r²SCAN predicts that Ti6C2O3N in C2/m, #12 has a stiffness matrix element C46 of 14.0 GPa.
GGA-PBEsol predicts that CsRbAuF6 in Cm, #8 has an atomic volume of 18.1 Å³ per atom.
r2SCAN + SOC predicts that Mn3Pd4Ga in I4/mmm, #139 has a Pd orbital moment for magnetization along the c axis of 0.007 μ_B and an orbital moment μL of Pd for spins parallel to the a axis of 0.006 μ_B.
AMSET without the carriers' screening of phonons (r2SCAN's bands fitted to HSE06's, with spin-orbit coupling) predicts that BiRh3S6 in P-31c, #163 (temperature: 900, bands: hse06, carriers: holes, doping: 19) has a p-type Seebeck coefficient S (10¹⁹ cm⁻³, 900 K, AMSET) of 364 μV K⁻¹, a maximum p-type power factor at 900 K from AMSET of 17.8 μW/(cm K²), an AMSET best-axis power factor S²σ at optimal hole doping at 900 K of 19.3 μW/(cm K²), a p-type power factor anisotropy at 900 K (AMSET, best-axis peak over worst-axis value at the same doping) of 1.3 and a peak p-type ZT at 900 K with an assumed lattice thermal conductivity of 1.11.
r2SCAN with HSE06 band edges gives Pd2As in contact with 6H-SiC(000-1) (remark: this method failed its lab check) an n-type barrier height of 0.78 eV and a p-type barrier height of 2.13 eV.
r2SCAN+rVV10 gives TiO2(100) [P4_2/mnm] on cubic BaSnO3(100) an ideal work of separation (W_sep) of 1.25 J m⁻², a minimum interfacial distance of 1.93 Å and an interface dipole potential of 1.64 eV.
r²SCAN gives Cu2Au3In in Cmmm, #65 an Im ε_inter at ħω = 0.5 eV of 61, an Im ε_inter at ħω = 0.75 eV of 16, an Im ε_inter at ħω = 1 eV of 14, an Im ε_inter at ħω = 1.25 eV of 8.2, an Im ε_inter at ħω = 1.5 eV of 4.8 and an Im ε_inter at ħω = 2 eV of 7.0.
r²SCAN predicts that Pd3Al in I4/mcm, #140 has an unscreened plasma energy of the conduction electrons of 4.79 eV, a lowest of the three principal unscreened plasma energies of 4.66 eV, a −Re(ε)/Im(ε) at a wavelength of 633 nm of 0.14, a solar absorptivity of the opaque material of 38 %, a luminous transmittance T_lum for a 10 nm thin film of 19 % and a spectral width of the hyperbolic regime of 0.00 eV.
r²SCAN gives the (10-10) facet of wurtzite aluminium nitride (AlN termination above AlN) an outward relaxation of surface Al atoms relative to the slab center of -0.26 Å and an outward relaxation of surface N atoms relative to the slab center of -0.05 Å.
r2SCAN with HSE06 band edges predicts that the point defect Cl_{S} in RbBS3 in P2_1/c, #14 (Wyck. 4e, frac. coords [0.06, 0.7, 0.87]) (remark: further charges may be stable) has a ZPL energy for electron capture by the +1 charge state of 1.92 eV and a configuration-coordinate crossing-point barrier for electron capture by the +1 charge state of 0.07 eV.
r2SCAN+rVV10 gives Tl3YBi2S6 in C2/m, #12 a stiffness matrix element C44 of 30.5 GPa, a stiffness matrix element C55 of 30.5 GPa, a stiffness matrix element C66 of 31.7 GPa, a stiffness matrix element C15 of -14.8 GPa, a stiffness matrix element C25 of 14.8 GPa and a stiffness matrix element C35 of -0.1 GPa.
r²SCAN gives HfNb2Mo in Immm, #71 an Im ε_inter at ħω = 0.5 eV of 74, an Im ε_inter at ħω = 0.75 eV of 38, an Im ε_inter at ħω = 1 eV of 29, an Im ε_inter at ħω = 1.25 eV of 29, an Im ε_inter at ħω = 1.5 eV of 25 and an Im ε_inter at ħω = 2 eV of 24.
r²SCAN gives La3Ru4Si12 in Cmce, #64 a plasma energy ħω_p of 1.68 eV, a root-mean-square Fermi velocity of 2.78 ×10⁵ m/s, a product of resistivity and mean free path of 50.9 ×10⁻¹⁶ Ω m², a plasma frequency along the direction where it is lowest of 1.55 eV, a maximum plasma frequency of 1.76 eV and a ρλ product along the best axis of 46.3 ×10⁻¹⁶ Ω m².
r2SCAN + SOC predicts that Zr2CoAu in Amm2, #38 has a Co orbital moment for magnetization along the b axis of 0.045 μ_B and an orbital moment μL of Co for spins parallel to the a axis of 0.049 μ_B.
r2SCAN+rVV10 gives Rb5BiO4F2 in Amm2, #38 a formation energy from the elements of -1.89 eV atom⁻¹.
r²SCAN predicts that Sc5SeS4 in R-3m, #166 has a stiffness matrix element C11 of 171 GPa, a stiffness matrix element C12 of 55.5 GPa, a stiffness matrix element C13 of 79.4 GPa, a stiffness matrix element C33 of 150 GPa, a stiffness matrix element C44 of 79.9 GPa and a stiffness matrix element C14 of 31.8 GPa.
r²SCAN predicts that BaSr2Cu3O6 in P4/mmm, #123 has a density of 5.58 g/cm^3.
r²SCAN gives Cr2NiIn in P21/m a magnetic moment of 0.00 μB/atom.
BEEF-vdW gives the (010) facet of Nb2W2Mo in Fmm2, #42 (film thickness 4.5 Å) a D(E) averaged from about 0.2 eV below to about 0.2 eV above EF of 1.153 states/eV per atom.
r²SCAN predicts that TbCl2F in C2/c, #15 has a specific heat at constant volume at 298 K of 0.369 J/g·K.
vdW-DF-cx predicts that In2MoS2 in P6_3/mmc, #194 has a density of 6.12 g/cm^3, an E_hull (compound itself excluded from the hull) of 60 meV/atom and a DOS at EF of 0.30 per eV per atom.
r²SCAN gives SrAlGeH in P3m1, #156 (remark: signs depend on the cell's orientation) an electronic EO coefficient r33^el of -8.19 pm/V, an electronic EO coefficient r51^el of -1.13 pm/V, an electronic EO coefficient r13^el of -0.88 pm/V and an electronic EO coefficient r22^el of -0.50 pm/V.
r2SCAN+rVV10 shifted to the HSE06 gap predicts that K2LaBiTe4 in P2/m, #10 has a n∞ of 2.82, a high-frequency dielectric constant ε∞ of 7.97, a real part of the complex refractive index at 589 nm of 3.36, a birefringence Δn at long wavelengths of 0.297, a refractive-index anisotropy at 589 nm of 0.642 and a lowest photon energy with direct absorption coefficient α_dir ≥ 1 μm⁻¹ of 2.34 eV.
r²SCAN predicts that Ba2Rh5Si4 in Fmmm, #69 (remark: metallic, and in good metals electrons carry most of the heat) has a K/μ of 2.42, a longitudinal speed of sound of 5.01 km/s, a transverse acoustic velocity of 2.59 km/s, an average sound velocity of 2.89 km/s, a Debye temperature θD of 324 K and a minimal lattice thermal conductivity (k_min) of 0.80 W/m·K.
r²SCAN predicts that Ti6PdZn in Pm-3, #200 has a plasma energy ħω_p of 1.93 eV, a root-mean-square Fermi velocity of 1.49 ×10⁵ m/s and a product of resistivity and mean free path of 21.4 ×10⁻¹⁶ Ω m².
r²SCAN predicts that Ag3V4O12 in P1, #1 has a distance to the convex hull of 31 meV/atom, a cohesive energy of 5.12 eV atom⁻¹ and a density of 4.91 g/cm^3.
r²SCAN gives HfMo2Mn9 in Cm, #8 an atomic volume of 14.0 Å³ per atom.
GGA-PBEsol gives Cd4Te3Se in P-43m, #215 an electron band mass of 0.05 mₑ.
r²SCAN predicts that Hf2Pt9Al in P4/mmm, #123 has a L* (CIELAB colour) of 80, an a* (CIELAB colour) of 0.00, a colour coordinate b* of -2 and a C* value in CIELAB color space of 2.
optB86b-vdW predicts that IrGe in Pnma has a unit-cell edge length a of 5.579 Å, a b-axis length of 3.601 Å and a cell parameter along the c axis of 6.276 Å. Experiment gives IrGe (Pnma) a = 5.6, b = 3.494, c = 6.287 Å (295 K, powder X-ray diffraction, on the paper's own axes).
r2SCAN+rVV10 predicts that CoCrS2 in P-4m2 has a real permittivity ε′ at 633 nm of 7.6 and an absorptive part ε2 of the complex permittivity for 633 nm light of 8.1.
r2SCAN+rVV10 predicts that Rb2InPuCl6 in P21/c has a magnetic moment at the Pu site of 4.70 μ_B.